DFT results

Crystal	Space group	Case	experimental value	Functional	Remark	Result
ordered Hf₀.₅Zr₀.₅Si₀.₅Ge₀.₅O₄	I4̄m2	-	-	HSE06+BSE	-	ground-state direct-exciton binding energy 0.684 eV; first bright exciton energy EX 6.168 eV; real part of the complex refractive index at 589 nm with excitonic effects 2.048
γ-GaSe	R3m	+0.8% uniaxial strain along [1-100]	unstrained GaSe (R3m): band gap 2.0 eV	PBEsol+D3	-	calculated Eg (direct) 0.859 eV
BaPd₄Bi₂	I4/mcm	-	-	r2SCAN	-	average interband ε₂ between 800 and 2500 nm 20
rhombohedral Sb₂TeSe₂(0001) covered by rhombohedral aluminum fluoride (011̄2)	-	-	-	r2SCAN+rVV10 with HSE06 band edges	-	valence-band offset (AlF₃ minus Sb₂TeSe₂) -8.34 eV; conduction-band offset (AlF₃ minus Sb₂TeSe₂) 1.90 eV
CdPtGeO₅	C2/c	In substitutional on Cd (In_{Cd}), at the chemical potentials of the host's decomposition phases	-	r2SCAN with HSE06 band edges	further charges may be stable	formation energy (EF = Eg/2) 1.70 eV
MgPd₂In	Cmcm	-	-	r2SCAN	-	Im ε_inter at ħω = 0.5 eV 58; Im ε_inter at ħω = 0.75 eV 21; Im ε_inter at ħω = 1 eV 8.6; Im ε_inter at ħω = 1.25 eV 4.6; Im ε_inter at ħω = 1.5 eV 3.0; Im ε_inter at ħω = 2 eV 3.9
Tb₂Tl	Pmmn	-	-	r2SCAN	-	Im ε_inter at ħω = 0.5 eV 41; Im ε_inter at ħω = 0.75 eV 35; Im ε_inter at ħω = 1 eV 29; Im ε_inter at ħω = 1.25 eV 27; Im ε_inter at ħω = 1.5 eV 26; Im ε_inter at ħω = 2 eV 17
Ba₂BiGaO₆	Fm3̄m	-	-	r2SCAN	-	volume per atom 14 Å³ per atom
Zn₂ZrO₄	Pbam	-	-	PET-MAD-S 1.6 (machine-learned potential)	-	bulk modulus 168 GPa
Sr₂Re₂O₉	P4/nmm	(201)-oriented surface	-	PBEsol	-	surface energy γ 0.4 J/m²
CaY₄Bi₅	Immm	(001)-oriented surface, top layer a half-occupied layer of CaBi, then Y	-	r2SCAN+rVV10	-	average surface stress (fxx + fyy)/2 (positive in tension) 0.7 N/m
K4Nb2Si8O23	P-1	-	-	r2SCAN	-	calculated smallest direct gap 4.52 eV